crystal; symmetry; case; functional; result; experiment
Rb4IO6; R-3c; -; r²SCAN; "energy above hull 43 meV/atom; cohesive energy 3.12 eV/atom; states at Fermi level 0.59 per eV per atom; unenhanced Sommerfeld coefficient 15.2 mJ/(mol K²); density 4.20 g/cm³; formation energy with spin-orbit coupling -1.180 eV/atom"; -
cubic NiAg7; Fm-3m, No. 225; -; PBEsol+DMFT; electronic heat capacity coefficient γ 8.896 mJ/(mol K²); -
AuCu3-type ScGa3; -; -; r²SCAN; "superconducting gap 0.35 meV; gap spread 14 %; London penetration depth 35 nm; coherence length 320 nm; Sommerfeld coefficient with phonon enhancement 6.7 mJ/(K² mol of formula units); states of both spins at Fermi level 0.45 per eV per atom"; Sommerfeld coefficient = 7.04 mJ/(mol K²) (below 8 K, from the heat capacity, on a single crystal)
orthorhombic ScHf3Zr2CuTe2; Amm2, No. 38; element: Te; r2SCAN+rVV10, harmonic; "ratio of the lowest phonon gap's upper edge to its lower (1 if there is no gap) by r2SCAN 1; zero-point energy by r2SCAN 27.3 meV per atom; vibrational entropy at 298 K by r2SCAN 323.1 J/(mol K); mean frequency of Te's vibrations by r2SCAN 141 cm⁻¹; mean force constant of Te by r2SCAN 163 N/m; root-mean-square displacement of Te along one axis at 0 K by r2SCAN 0.0326 Å"; -
B20 NiSi; P213; -; r²SCAN; "isochoric heat capacity (50 K) 7.2 J/(mol K); isochoric heat capacity (100 K) 22.8 J/(mol K); isochoric heat capacity (200 K) 38.8 J/(mol K); isochoric heat capacity (298 K) 44.2 J/(mol K); isochoric heat capacity (600 K) 48.4 J/(mol K); isochoric heat capacity (1000 K) 49.4 J/(mol K)"; NiSi (Pnma): heat capacity = 10.9 cal/(mol K) (293 K)
trigonal Ta5Ge; P-3c1, No. 165; -; PET-MAD, harmonic, on a structure that the potential relaxed and DFT didn't; "ratio of the lowest phonon gap's upper edge to its lower (1 if there is no gap) by a learned potential 1; zero-point energy by a learned potential 24.8 meV per atom; vibrational entropy at 298 K by a learned potential 228.0 J/(mol K)"; -
CoCu6; R-3; -; PBEsol+DMFT; electronic heat capacity coefficient γ 31.794 mJ/(mol K²); -
tetragonal Ba2TiTaO6; P4/mmm, No. 123; -; PBEsol; "lowest optical phonon at the zone centre (negative if imaginary) 98.62 cm⁻¹; mean linear thermal expansion coefficient at 300 K 7.668 10⁻⁶/K; mean Grüneisen parameter at 300 K 1.618; heat capacity at constant pressure at 300 K 207.2 J/(mol K); entropy at 298.15 K 222.5 J/(mol K)"; -
tetragonal Co2RuSi2; I4/mmm, No. 139; -; PBEsol+DMFT; electronic heat capacity coefficient γ 21.710 mJ/(mol K²); -
hexagonal PuAgCd; P-6m2, No. 187; -; r²SCAN; "energy above hull 0.0 meV/atom; cohesive energy 2.62 eV/atom; states at Fermi level 1.07 per eV per atom; unenhanced Sommerfeld coefficient 7.56 mJ/(mol K²); density 11.49 g/cm³; formation energy with spin-orbit coupling -0.193 eV/atom"; -
CaSrSb; I4/mmm; -; r²SCAN; "lowest optical phonon at the zone centre (negative if imaginary) 68.37 cm⁻¹; heat capacity at constant pressure at 300 K 75.45 J/(mol K); entropy at 298.15 K 133.02 J/(mol K)"; -
orthorhombic ZnNi5; Cmmm, No. 65; uniaxial strain ε = -1.5% along [100]; PBEsol+DMFT; electronic heat capacity coefficient γ 62.88 mJ/(mol K²); -
monoclinic K2PaNpS4; P2/m, No. 10; -; r2SCAN+rVV10; "energy above hull 33 meV/atom; cohesive energy 5.08 eV/atom; states at Fermi level 0.22 per eV per atom; unenhanced Sommerfeld coefficient 4.08 mJ/(mol K²); density 5.32 g/cm³; formation energy with spin-orbit coupling -1.811 eV/atom"; -
tetragonal V3Se2; I4/mmm, No. 139; using the V3S2 cell parameters; PBEsol+DMFT; electronic heat capacity coefficient γ 8.795 mJ/(mol K²); -
monoclinic Fe2Se2S; C2, No. 5; -; PBEsol+DMFT; electronic heat capacity coefficient γ 6.715 mJ/(mol K²); -
hcp Ag; P63/mmc; -; r²SCAN; "isochoric heat capacity (50 K) 12.6 J/(mol K); isochoric heat capacity (100 K) 20.5 J/(mol K); isochoric heat capacity (200 K) 23.7 J/(mol K); isochoric heat capacity (298 K) 24.4 J/(mol K); isochoric heat capacity (600 K) 24.8 J/(mol K); isochoric heat capacity (1000 K) 24.9 J/(mol K)"; Ag (fcc, Fm-3m): heat capacity = 25.3 J/(mol K) (298 K)